Computed values

## Y2ScP2 [P4/mbm]
r2SCAN meta-GGA results
bulk modulus: 91 GPa

## Ca2Pd9As3 [C2/c, #15]
r2SCAN meta-GGA results
bulk modulus: 113 GPa

## Ir2AgGa2 [P4/mbm, #127]
r2SCAN meta-GGA results
bulk modulus: 193 GPa

## BaTiSi3O9 [P-6c2]
r²SCAN, Reuss's bound at 300 K results
bulk modulus: 116 GPa
experiment: bulk modulus = 117.9 GPa (benitoite, low-pressure hexagonal, single crystal, single-crystal X-ray diffraction compression)

## Ti5Mn4Fe [P4/mmm, #123]
r2SCAN meta-GGA results
bulk modulus: 67 GPa

## HfCuZn [P-62m]
r2SCAN meta-GGA results
bulk modulus: 140 GPa

## V3W5 [P4/mmm]
r2SCAN meta-GGA results
bulk modulus: 274 GPa

## Ti3SnO8 [Immm]
r2SCAN meta-GGA results
bulk modulus: 228 GPa

## Sr3MgIn3 [C2/m, #12]
r2SCAN meta-GGA results
bulk modulus: 31 GPa

## BeSnP2 [I-42d]
r²SCAN+rVV10 results
bulk modulus: 81 GPa

## W3Al2Si4 [C2, #5]
PET-MAD-S 1.6 (machine-learned potential) results
bulk modulus: 201 GPa

## LaSr2Ca3 [P4/mmm, #123]
PET-MAD-S 1.6 (machine-learned potential) results
bulk modulus: 14 GPa

## Sc2TeSe2 [Fddd, #70]
r²SCAN+rVV10 results
bulk modulus: 51 GPa

## Si2O3Te [P21, #4]
r²SCAN+rVV10 results
bulk modulus: 26 GPa

## TiCo4Ga3 [I4/mmm, #139]
r2SCAN meta-GGA results
bulk modulus: 178 GPa

## ordered Zr0.5Ti0.5V5 [C2/m, #12]
GGA-PBEsol results
bulk modulus: 167 GPa

## CaIr2Ga3 [Cmcm, #63]
r2SCAN meta-GGA results
bulk modulus: 106 GPa

## CaPdAlSi2 [I-4m2, #119]
r2SCAN meta-GGA results
bulk modulus: 102 GPa

## Zn3Al2S6 [R3, #146]
r2SCAN meta-GGA results
bulk modulus: 54 GPa

## Co2Ni3Pt3Al4 [Pc, #7], superlattice period 2 + 2
PET-OMat-S (machine-learned potential) results
bulk modulus: 169 GPa

## PdSeS [P212121, #19]
r²SCAN+rVV10 results
bulk modulus: 49 GPa

## iridium monoboride [Cmcm, #63]
r2SCAN meta-GGA results
bulk modulus: 215 GPa

## Ti4Zn3Al [Pmmm, #47]
r2SCAN meta-GGA results
bulk modulus: 115 GPa

## silicon disulfide [P21/c, #14]
r²SCAN+rVV10 results
bulk modulus: 19 GPa